Simulation summary

## Mn1 Pd5 (space group Amm2), [100] axis strained uniaxially by +0.75%
DFT (PBEsol) results
net magnetic moment: 0.00 μB per atom

## Ni1 Pt3, (100)-oriented film, with a thickness of about 8 Å
HISS results
remark: doubtful
work function: 5.25 eV

## As1 Ba1 Ga1 (space group P3m1)
r2SCAN+rVV10 results
band centre from the valence band top (filled shells, As 4s): -10.81 eV
electrons per atom (filled shells, As 4p): 4.0
band centre from the valence band top (filled shells, As 4p): -2.86 eV

## Cu4 Ge4 Y3 (space group Immm)
r2SCAN meta-GGA results
mean interband ε2 from 800 to 2500 nm: 18

## Li4Ca2MgSi2N6 (space group C2/m), at 300 K
r2SCAN meta-GGA results
cubic forces at classical thermal displacements percent of harmonic: 15
four phonon percent of heat carrying phonons scattering: 7
tunnelling percent of conductivity: 7

## C₁₉H₁₅N₃OS (space group P2₁)
r2SCAN+rVV10 results
mean electron effective mass: 11.00 electron masses

## K2 P2 S6 Tl2 (space group C2/m)
r2SCAN+rVV10 results
mean Bader charge (K): 0.83 e
mean Bader charge (Tl): 0.57 e
mean Bader charge (P): 1.36 e
mean Bader charge (S): -0.92 e

## Bi1 Hf1 P1 Zr1 (space group P6₃mc)
r2SCAN meta-GGA results
remark: metallic, and in good metals electrons carry most of the heat
bulk over shear modulus: 1.70
longitudinal sound speed: 4.61 km/s
transverse sound speed: 2.65 km/s
mean sound speed: 2.94 km/s
Debye temperature: 314 K
minimum lattice thermal conductivity: 0.71 W/(m K)

## TaO2 (space group I41/amd)
r2SCAN meta-GGA results
elastic constant (C11): 723 GPa
elastic constant (C12): 93.3 GPa
elastic constant (C13): 48.1 GPa
elastic constant (C33): 309 GPa
elastic constant (C44): 46.8 GPa
elastic constant (C66): 78.6 GPa

## Cl8 Mn1 Np2 (space group C2/m)
r2SCAN+U+rVV10 results
net magnetic moment: 0.00 μB per atom

## Ce2 S6 Sc1 Tl3 (space group C2/m)
r2SCAN+rVV10 results
net magnetic moment: 0.17 μB per atom

## La2 Pd1 S3 (space group C2/c)
r2SCAN with spin–orbit coupling results
undoped Seebeck coefficient with scattering by density of states (900 K): -698 μV/K

## CaMg₂Sb₂ (0001) (P3̄m1) on a TiO₂ (101) (P4₂/mnm) substrate, coincidence cell 3
r2SCAN+rVV10 results
work of separation: 0.944 J/m²
shortest distance across: 2.00 Å
interface dipole: -0.597 eV

## Sr2Ta2O7 (space group Fd-3m)
PBE0 results
volume: 13.7 Å³ per atom
experimental value: Sr2Ta2O7 (Cmc21): volume 13.84 Å³/atom (diffraction)

## moschelite (HgI) (space group I4/mmm)
r2SCAN+rVV10 results
mean Bader charge (Hg): 0.32 e
mean Bader charge (I): -0.32 e

## Li5 O5 Ta1 (space group C2/m), N_O center, 2d (0, 0.5, 0.5), growth limit minimizing the defect's ΔHf
r2SCAN with HSE06 band edges results
formation energy with Fermi level at valence band top (charge 0): 1.83 eV
formation energy with Fermi level at valence band top (charge -1): 3.62 eV